Computed values

## TiTaSe<sub>4</sub> (P2/m)
r2SCAN+D4 results
volume: 22.4 A^3/atom

## CsGd<sub>2</sub>CuTe<sub>4</sub> (C2/m)
r2SCAN meta-GGA results
volume: 35.2 A^3/atom

## Nb2RuB2 (P4/mnc)
revTPSS results
volume: 11.7 A^3/atom

## CoNi<sub>2</sub>Cu<sub>2</sub> (Imm2)
DFT (PBEsol) results
volume: 10.7 A^3/atom

## Mn<sub>2</sub>Ni<sub>3</sub>Ge (P6<sub>3</sub>/mmc)
HSE06 hybrid DFT results
volume: 13.0 A^3/atom

## gamma-P3N5 (Imm2), -1% uniaxial strain along [100]
SCAN+rVV10 results
volume: 9.1 A^3/atom
measured: unstrained P3N5 (Imm2): volume = 9.25 Å³/atom (diffraction)

## Y<sub>2</sub>NiGe (P2<sub>1</sub>/m)
r2SCAN meta-GGA results
volume: 21.7 A^3/atom

## Cs<sub>2</sub>KCo<sub>3</sub>Se<sub>6</sub> (C2/m), +2.4% isotropic strain within the (100) plane
DFT (PBEsol) results
volume: 22.6 A^3/atom

## LuF<sub>3</sub> (P-3m1)
r2SCAN meta-GGA results
volume: 13.8 A^3/atom

## YbNbF<sub>7</sub> (P2<sub>1</sub>/m)
r2SCAN meta-GGA results
volume: 15.3 A^3/atom

## Ca3RhC4 (C2/m)
r2SCAN meta-GGA results
volume: 16.0 A^3/atom

## Zr<sub>3</sub>BrCl<sub>7</sub> (P3m1)
r2SCAN+rVV10 results
volume: 25.2 A^3/atom

## Ti6FeSi2 (P-62m)
r2SCAN meta-GGA results
volume: 15.2 A^3/atom

## YZrIr2Al (I-4m2)
DFT (PBEsol) results
volume: 19.5 A^3/atom

## Bi<sub>2</sub>CoSbO<sub>8</sub> (Cmmm)
r2SCAN+U results
volume: 12.8 A^3/atom

## InSe (C2/m)
r2SCAN+D3(BJ) results
remark: doubtful: it relaxed to a cell whose proportions differ from the given one's by over 8%
volume: 26.8 A^3/atom

## TiMnRhPb (F-43m)
DFT (PBEsol) results
volume: 15.1 A^3/atom

## ordered In<sub>0.25</sub>Al<sub>0.75</sub>P<sub>0.75</sub>As<sub>0.25</sub> (Pmm2), under 4.5 GPa
r2SCAN+D4 results
volume: 21.1 A^3/atom

## Pd<sub>8</sub>AgSi<sub>2</sub> (Immm)
r2SCAN meta-GGA results
volume: 14.8 A^3/atom

## Mg<sub>4</sub>ReN<sub>5</sub> (I4)
r2SCAN meta-GGA results
volume: 10.2 A^3/atom

## L12 TiIr<sub>3</sub> (Pm-3m), under 10 GPa
DFT (PBEsol) results
volume: 13.7 A^3/atom
measured: TiIr3 (Pm-3m) at ambient pressure: volume = 14.36 Å³/atom (diffraction)

## trigonal CoRhZrTe6 (P3m1)
r2SCAN+rVV10 results
volume: 25.6 A^3/atom

## Ag<sub>3</sub>TeS (P-1)
r2SCAN meta-GGA results
volume: 23.0 A^3/atom

## NbNi<sub>3</sub>Al<sub>2</sub> (P4/mmm)
r2SCAN meta-GGA results
volume: 12.5 A^3/atom